Simulation summary

Q: What does PBEsol+DMFT give for a (0001) slab of Fe4Co in P-3m1, #164 (19.2 Å thick)?
A: The electronic heat capacity coefficient γ is 27.695 mJ/(mol K²).

Q: What does PBEsol+DMFT give for a (110) slab of Co2ZnSi in P4/mmm, #123 (3.8 Å thick)?
A: The electronic heat capacity coefficient γ is 15.912 mJ/(mol K²).

Q: What does PBEsol+DMFT give for VTi5C6 in C2/m, #12 (+0.75% (100) biaxial strain)?
A: The electronic heat capacity coefficient γ is 8.06 mJ/(mol K²).

Q: What does PBEsol+DMFT give for WRuSiGe3 in Cm?
A: The electronic heat capacity coefficient γ is 5.862 mJ/(mol K²).

Q: What does PBEsol+DMFT give for SrRh2O6 in P-31m, #162?
A: The electronic heat capacity coefficient γ is 36.684 mJ/(mol K²).

Task: estimate the PBEsol+DMFT result for RhNi3Pt in Cm, #8.
Answer: electronic heat capacity coefficient γ 42.220 mJ/(mol K²)

Q: What does PBEsol+DMFT give for Ni5CuAl4 in P4/mmm, #123?
A: The electronic heat capacity coefficient γ is 11.21 mJ/(mol K²).

Task: estimate the PBEsol+DMFT result for Pd3C in R-3c, #167.
Answer: electronic heat capacity coefficient γ 3.536 mJ/(mol K²)

Q: What does PBEsol+DMFT give for a (001) slab of VCoAs in Pnma, #62 (13.7 Å thick)?
A: The electronic heat capacity coefficient γ is 13.056 mJ/(mol K²).

Q: What does PBEsol+DMFT give for ZrNi2In5 in I4/mmm, #139 (+0.5% (001) biaxial strain)?
A: The electronic heat capacity coefficient γ is 8.248 mJ/(mol K²).

Q: What does PBEsol+DMFT give for TiPSe in Immm, #71?
A: The electronic heat capacity coefficient γ is 1.065 mJ/(mol K²).

Q: What does PBEsol+DMFT give for HfVBi in I4/mmm?
A: The electronic heat capacity coefficient γ is 17.436 mJ/(mol K²).

Task: estimate the PBEsol+DMFT result for LaCu3O4 in Pm-3n, #223 (under 12 GPa).
Answer: electronic heat capacity coefficient γ 10.912 mJ/(mol K²)

Q: What does PBEsol+DMFT give for Ta2CrCo in Fm-3m, #225?
A: The electronic heat capacity coefficient γ is 20.952 mJ/(mol K²).

Q: What does PBEsol+DMFT give for CaPd2SnSi in I4mm, #107?
A: The electronic heat capacity coefficient γ is 5.565 mJ/(mol K²).

Task: estimate the PBEsol+DMFT result for MoW3Ir2Ni2 in Fmm2, #42.
Answer: electronic heat capacity coefficient γ 14.696 mJ/(mol K²)

Task: estimate the PBEsol+DMFT result for a (11-20) film of SrPdSb (slab thickness of about 9 Å, surface indexed in the ordered cell).
Answer: electronic heat capacity coefficient γ 5.484 mJ/(mol K²)

Task: estimate the PBEsol+DMFT result for CoSn4 in Ccce.
Answer: electronic heat capacity coefficient γ 5.510 mJ/(mol K²)

Q: What does PBEsol+DMFT give for ScNiRh2B2 in Cccm, #66?
A: The electronic heat capacity coefficient γ is 4.896 mJ/(mol K²).

Q: What does PBEsol+DMFT give for Co4PtNi2 in Cm, #8?
A: The electronic heat capacity coefficient γ is 132.51 mJ/(mol K²).

Task: estimate the PBEsol+DMFT result for Sr2Ni2S5O in Amm2.
Answer: electronic heat capacity coefficient γ 10.97 mJ/(mol K²)

Q: What does PBEsol+DMFT give for the (110) surface of RuCoNi in I4mm (10.8 Å film)?
A: The electronic heat capacity coefficient γ is 34.35 mJ/(mol K²).

Task: estimate the PBEsol+DMFT result for Ta2Ir3Co3 in Pm, #6.
Answer: electronic heat capacity coefficient γ 15.352 mJ/(mol K²)

As measured, CrB2 (P6/mmm) has a Sommerfeld coefficient of 12.99 mJ/(mol K²) (at a low temperature, from the heat capacity, on a single crystal).
Task: estimate the PBEsol+DMFT result for AlB2-type CrB2 (+0.75% (11-20) biaxial strain).
Answer: electronic heat capacity coefficient γ 19.503 mJ/(mol K²)

Q: What does PBEsol+DMFT give for Ti5Mn4Cu in P4/mmm, #123?
A: The electronic heat capacity coefficient γ is 29.88 mJ/(mol K²).

Q: What does PBEsol+DMFT give for Cr3WTi2C6 in C2/m (-3% uniaxial strain along [010])?
A: The electronic heat capacity coefficient γ is 37.08 mJ/(mol K²).

Q: What does PBEsol+DMFT give for Zr3Co2Ga3 in P-62m, #189 (shear strain of +4.5% between the [1-100] and [0001] directions)?
A: The electronic heat capacity coefficient γ is 12.784 mJ/(mol K²).

Task: estimate the PBEsol+DMFT result for Pd2CuIn in Fm-3m, #225.
Answer: electronic heat capacity coefficient γ 3.340 mJ/(mol K²)

Task: estimate the PBEsol+DMFT result for TaV5 in P2/m, #10.
Answer: electronic heat capacity coefficient γ 30.816 mJ/(mol K²)

Task: estimate the PBEsol+DMFT result for TaNbCo8Cu2 in P-4m2, #115 (1/1 superlattice).
Answer: electronic heat capacity coefficient γ 85.50 mJ/(mol K²)

Q: What does PBEsol+DMFT give for C14 Be2Mo?
A: The electronic heat capacity coefficient γ is 2.568 mJ/(mol K²).

Task: estimate the PBEsol+DMFT result for NbB4 in P6_3/mmc, #194.
Answer: electronic heat capacity coefficient γ 3.965 mJ/(mol K²)